DFT results

1. film of LaSe(100) on Fe(100): r²SCAN+rVV10 ideal work of separation 1.45 J/m2, closest atomic contact across the interface 2.55 Å, contact potential across the interface -1.47 eV
2. Ni$_2$TaTe$_2$ in Pnma, #62: r²SCAN+rVV10 mean atomic volume 19.8 A^3/atom [lab value: volume = 19.68 Å³/atom (diffraction)]
3. Pmmn RuB2(001) on I-42d CdSnAs2(110): r²SCAN+rVV10 with HSE06 band edges (remark: this method failed a lab check: a barrier's change between two metals on one substrate) n-type Schottky barrier height -0.10 eV, p-type Schottky barrier height 0.29 eV
4. SnCdO$_3$ in Pnma, #62: r²SCAN+rVV10 shear modulus G 84 GPa, Young's modulus of elasticity 220 GPa
5. Ba5As3 in P63/mcm, (0001) surface, ending in half a plane of Ba over Ba3As3: r²SCAN+rVV10 electron work function 1.58 eV
6. V$_2$SiC in P6$_3$/mmc, #194, double counting: fixed, bands: pbesol, kelvin: 600: PBEsol+DMFT at 600 K with a fixed double counting magnetic-ion contribution to the states at the poorer edge of the DMFT gap (0 if there is no gap or a wide band sets it) 0.00 %
7. Fe2Pt3Ni3 in F222, neutral Pt vacancy (next to 4 Fe, 6 Ni and 2 Pt), 32-atom cell: WC density of states within about 0.4 eV of the Fermi energy 0.874 states/eV per atom, spin polarisation near the Fermi level -51.08 %, total magnetization of the cell 37.4 μ_B, highest spin moment of any atom 3.111 μ_B
8. NbOI$_3$ in C2, #5, conduction electrons: r²SCAN with spin–orbit coupling (remark: The undoped crystal's own electrons and holes change the coefficient by 10 μV/K or more up to 10¹⁸ per cm³ at 600 K and up to 10¹⁹ at 900 K, and the second set's often at heavier doping and lower temperature too. Those values, of which some even have their sign reversed, hang on the gap, and on giving electrons and holes the same relaxation time. r2SCAN usually makes a gap too narrow. HSE06 gives these bands a gap of 1.42 eV) thermopower S with 1e+18 carriers/cm³ at 600 K -701 μV/K, thermopower S with 1e+19 carriers/cm³ at 600 K -546 μV/K, thermopower S with 1e+20 carriers/cm³ at 600 K -347 μV/K, thermopower S with 1e+21 carriers/cm³ at 600 K -143 μV/K
9. Al$_{10}$ZnO$_{16}$ in R3m, #160, substitutional Cl on the O site, Wyckoff position 9b at (0.17, 0.83, 0.76): r²SCAN with HSE06 band edges (remark: further charges may be stable) number of unpaired electrons in the +1 charge state 0.00, number of unpaired electrons in the 0 charge state 1
10. CuYBaSe$_3$ in Cmcm, #63: r²SCAN with spin–orbit coupling (remark: The undoped crystal's own electrons and holes change the coefficient by 10 μV/K or more up to 10¹⁸ per cm³ at 900 K, and the second set's often at heavier doping and lower temperature too. Those values hang on the gap, and on giving electrons and holes the same relaxation time. r2SCAN usually makes a gap too narrow. HSE06 gives these bands a gap of 1.68 eV) S (undoped, 600 K) -252 μV/K, S (undoped, 900 K) -249 μV/K
11. IrCo$_2$O$_6$ (101) surface in P4$_2$/mnm, #136, terminated by O over Co, O and O: r²SCAN+U electron work function 5.72 eV
12. NiAgF$_4$ in Cmmm, #65: r²SCAN+U D(E$_F$) 0.18 per eV per atom
13. bilayer TiNbS$_4$: r²SCAN+rVV10 normal stiffness K$_n$ 75.4 GPa/nm, interlayer shear force constant per unit area 24.6 GPa/nm, vertical distance between the layers' facing surface atoms 2.884 Å
14. Ga$_2$CuPd in P4/mmm, #123: DFT (PBEsol) C13 138.2 GPa, C33 145.0 GPa, C44 48.02 GPa, VRH Poisson's ratio 0.426, longitudinal wave speed c$_L$ in a polycrystal 4.245 km/s, transverse wave speed c$_T$ in a polycrystalline solid 1.524 km/s
15. Mg2Zr6N9 in C2/m: DFT (r2SCAN) shear modulus G 132 GPa, Young's modulus of elasticity 326 GPa
16. Mn15SnO24 in R-3: r²SCAN+U Mn 3d projected DOS at the Fermi level (states/eV per Mn atom) 0.14, Sn 5s projected DOS at the Fermi level (states/eV per Sn atom) 0.013, Sn 5p projected DOS at the Fermi level (states/eV per Sn atom) 0.004, O 2p projected DOS at the Fermi level (states/eV per O atom) 0.062
17. HfSnO4 in Cmmm: PET-OMat-S (machine-learned potential) mean atomic volume 12.7 A^3/atom
18. V$_2$SrO$_6$ in C2/m, #12: hybrid DFT (HSE06) (remark: doubtful) CBM effective mass 4.79 m0
19. GaYPbCl$_6$ in P4$_2$nm, #102: r²SCAN+rVV10 occupation n_6s per Pb atom 2.0, normalized first moment of the occupied Pb 6s projected density of states about the VBM -6.65 eV, occupation n_6p per Pb atom 1.2, occupation n_4d per Y atom 1.6, occupation n_4s per Ga atom 2.0, normalized first moment of the occupied Ga 4s projected density of states about the VBM -2.38 eV
20. TeSe$_2$ in R$\bar{3}$m, #166, hole carriers: r²SCAN with spin–orbit coupling (remark: The undoped crystal's own electrons and holes change the coefficient by 10 μV/K or more up to 10¹⁹ per cm³ at 300 K, up to 10²⁰ at 600 K and up to 10²⁰ at 900 K, and the second set's often at heavier doping and lower temperature too. Those values, of which some even have their sign reversed, hang on the gap, and on giving electrons and holes the same relaxation time. r2SCAN usually makes a gap too narrow. HSE06 gives these bands a gap of 0.21 eV) thermopower S with 1e+18 carriers/cm³ at 900 K -14 μV/K, thermopower S with 1e+19 carriers/cm³ at 900 K 25 μV/K, thermopower S with 1e+20 carriers/cm³ at 900 K 253 μV/K, thermopower S with 1e+21 carriers/cm³ at 900 K 175 μV/K
21. Rh$_3$CoSc$_4$ in Pmmm, #47: DFT (r2SCAN) net magnetic moment μ 0.00 μB per atom
22. Ru$_2$MnHf in P4/mmm, #123: DFT (r2SCAN) real part of the dielectric function at 633 nm 6.2, dielectric loss factor ε″ at 633 nm wavelength 21
23. Ag$_4$Mg$_7$La$_3$ in C2/m, #12: DFT (r2SCAN) unscreened plasma frequency 2.94 eV, v$_F$,rms 3.38 ×10⁵ m/s, interconnect figure of merit ρλ 21.3 ×10⁻¹⁶ Ω m², lowest free-carrier plasma energy 2.33 eV, ħω_p (max) 3.54 eV, resistivity scaling figure of merit ρλ for the best axis 15.6 ×10⁻¹⁶ Ω m²
24. Cu$_4$Ni$_{15}$Nb in P4/mmm, #123: DFT (r2SCAN) unscreened plasma frequency 3.16 eV, v$_F$,rms 2.40 ×10⁵ m/s, interconnect figure of merit ρλ 14.9 ×10⁻¹⁶ Ω m², lowest free-carrier plasma energy 2.29 eV, ħω_p (max) 3.51 eV, resistivity scaling figure of merit ρλ for the best axis 12.6 ×10⁻¹⁶ Ω m²
25. PaLiN$_2$ in I4$_1$/amd, #141: DFT (r2SCAN) occupation n_6d per Pa atom 2.1, normalized first moment of the occupied Pa 6d projected density of states about the VBM -3.14 eV, occupation n_5f per Pa atom 1.6, normalized first moment of the occupied Pa 5f projected density of states about the VBM -1.78 eV, occupation n_2p per N atom 3.9, normalized first moment of the occupied N 2p projected density of states about the VBM -2.28 eV
26. β-SnS in Cmcm, #63, vacancy on the Sn sublattice: hybrid DFT (HSE06) (remark: By its imaginary polar vibration the perfect crystal would distort at 0 K, and these numbers are for the undistorted form) (0/1-) thermodynamic transition level above the valence band edge 0.00 eV, (0/1-) thermodynamic transition level below the conduction band edge 0.57 eV, (1-/2-) thermodynamic transition level above the valence band edge 0.00 eV, (1-/2-) thermodynamic transition level below the conduction band edge 0.57 eV
27. Ca$_2$Sr$_3$Ba in Cmcm, #63: DFT (r2SCAN) ρλ along the worst axis 67.2 ×10⁻¹⁶ Ω m², transport spin polarization 41 %
28. C$_5$H$_{10}$N$_2$O$_6$ in P2$_1$, #4: DFT (r2SCAN) electronic band gap at the r2SCAN level without SOC 5.39 eV
29. Ir$_6$Cr$_5$W in P2/m, #10: DFT (r2SCAN) smallest chromium–chromium separation d$_{min}$ 2.60 Å, Cr–Ir nearest-neighbor distance 2.65 Å, W–Ir nearest-neighbor distance 2.66 Å
30. CoN$_4$H$_{10}$S$_2$O$_8$ in P$\bar{1}$, #2: r²SCAN+U+rVV10 ⟨q$_{Bader}$⟩(Co) 1.45 e, ⟨q$_{Bader}$⟩(N) -0.80 e, ⟨q$_{Bader}$⟩(H) 0.50 e, ⟨q$_{Bader}$⟩(S) 4.07 e, ⟨q$_{Bader}$⟩(O) -1.42 e
31. Cd0.5625Mg0.4375Se/MgS0.5Te0.5 on GaSb(001): HSE06 with spin–orbit coupling conduction band offset ΔE$_c$ (positive if lower in Cd$_{0.5625}$Mg$_{0.4375}$Se) 1.07 eV, valence band offset ΔE$_v$ (positive if lower in MgS$_{0.5}$Te$_{0.5}$) -0.281 eV, calculated E$_g$(Cd$_{0.5625}$Mg$_{0.4375}$Se) 2.17 eV, calculated E$_g$(MgS$_{0.5}$Te$_{0.5}$) 2.96 eV
32. MgSrBaP$_2$ in Cmc2$_1$, #36: r²SCAN+rVV10 slope of E$_g$ versus pressure -23.8 meV/GPa, calculated derivative of the band gap with respect to ln V 0.97 eV, calculated hydrostatic deformation potential of the lowest direct gap (dE/d ln V) 0.35 eV, B 40.7 GPa